Calculated properties

AgSb2F12 (P-1, No. 2)
functional: r2SCAN+rVV10
volume: 14 Å³/atom
measured: volume = 14.65 Å³/atom (diffraction)